B$_4$SbP$_3$ [P$\bar{4}$3m]; PET-OMAD-S (machine-learned potential); B$_0$: 141 GPa
BeFeF$_4$ [I4$_1$/amd]; r²SCAN; magnetization M: 0.00 μ_B/atom
Cs6PtTe2 [Fm-3m]; r2SCAN+rVV10; V/N: 45.4 Å³ per atom
FeCl$_2$ [C2/m]; a test of r2SCAN+U+rVV10's magnetic order (no splitting calculated); mean AM spin splitting at the HSE06 level: 0.000 eV
NbSeTe [P6$_3$mc], 2D slab, 3 layers; GGA-PBE; D(E) averaged from about 0.2 eV below to about 0.2 eV above E$_F$: 1.014 states/eV per atom
MgB$_4$ [Pnma]; r2SCAN+rVV10; V/N: 8.9 Å³ per atom; vs observed: volume 9.04 Å³/atom (diffraction)
GeSb$_2$Se$_4$ [R3m]; rev-vdW-DF2 (remark: doubtful: the gap is so narrow that the bands may be inverted); electron effective mass m*: 0.15 m_0
AlCu [P6$_3$/mmc]; r²SCAN; D(E) averaged from about 0.2 eV below to about 0.2 eV above E$_F$: 0.233 states/eV per atom; average Fermi velocity: 7.737 10⁵ m/s; Voigt–Reuss–Hill shear modulus: 60.26 GPa; Hill Young's modulus E$_H$: 156.0 GPa; C11: 196.9 GPa; C12: 89.85 GPa; vs observed: AlCu (body-centred orthorhombic): Young's modulus 138 GPa
CdPa$_2$O$_6$ [Immm]; r2SCAN+U; V/N: 13.0 Å³ per atom
LuCo$_5$Pt$_4$ [I4/mmm]; r²SCAN; density ρ: 15.08 g/cm^3; cohesive energy per atom: 5.52 eV per atom; N(E$_F$): 0.509 per eV per atom
LaLuBi [I4/mmm]; r2SCAN+rVV10 (remark: the magnetic order is undecided); largest atomic magnetic moment: 0.34 μB; magnetisation μ$_{0M}$: 0.00 T; absolute spin polarisation at the Fermi level: 0.0 %; FM stabilisation energy against the most favourable competing order: -3 meV per magnetic atom
LiGa2BrCl6 [Cc]; r2SCAN+rVV10; density ρ: 2.80 g/cm^3; ΔE vs. competing phases: 4 meV/atom; cohesive energy per atom: 3.18 eV per atom
InBNAs [R3m]; GGA-PBEsol; frequency of the lowest Γ-point optical mode (negative values denote imaginary frequencies): 52.20 cm^-1
C14 Laves phase ThMn$_2$; r²SCAN; density ρ: 9.25 g/cm^3; cohesive energy per atom: 4.15 eV per atom; N(E$_F$): 0.90 per eV per atom
corundum-type Ti$_2$O$_3$ [R$\bar{3}$c]; r2SCAN+rVV10; density ρ: 4.66 g/cm^3; ΔE vs. competing phases: 19 meV/atom; cohesive energy per atom: 6.90 eV per atom; N(E$_F$): 0.22 per eV per atom; vs observed: density 4.53 g/cm³ (298 K), cohesive energy 6.641 eV per atom (heats of formation)
Y$_2$GeIBr [P3m1]; r2SCAN+rVV10; density ρ: 4.95 g/cm^3; ΔE vs. competing phases: 3 meV/atom; cohesive energy per atom: 4.71 eV per atom
CaF2 [Fm-3m], at 4 GPa; GGA-PBEsol; frequency of the lowest Γ-point optical mode (negative values denote imaginary frequencies): 282.2 cm^-1; mean κ$_{lat}$ (T = 300 K): 13.61 W/m-K; κ$_l$,avg (300 K, no isotope scattering): 13.70 W/m-K; vs observed: CaF2 (Fm-3m) at ambient pressure: thermal conductivity 10 W/(m K) (300 K)
YZnAsO [P4/nmm]; QSGW with the vertex; quasiparticle band gap from QSGW including vertex corrections: 2.07 eV; E$_g$^dir (QSGW + vertex): 2.13 eV; vs observed: band gap 1.9 eV (optical)
Hf$_3$Ni$_4$Si$_4$ [Immm]; r²SCAN; V/N: 13.8 Å³ per atom
LuInS$_2$ [R$\bar{3}$m]; r2SCAN+rVV10; ε(0): 42.2
NaCl-type GdP; GGA-PBE; largest atomic magnetic moment: 6.94 μB; magnetisation μ$_{0M}$: 1.73 T; absolute spin polarisation at the Fermi level: 46 %; FM stabilisation energy against the most favourable competing order: 3.4 meV per magnetic atom
NaTaO$_2$ [P6$_3$/mmc]; r2SCAN+rVV10; magnetization M: 0.00 μ_B/atom
Re3S3I2Cl [P-1]; GGA-PBE; V/N: 33.2 Å³ per atom
BiI$_2$Br [Pnma]; r2SCAN+D4, averaged at 300 K; avg. m$_h$*: 1.84 m_0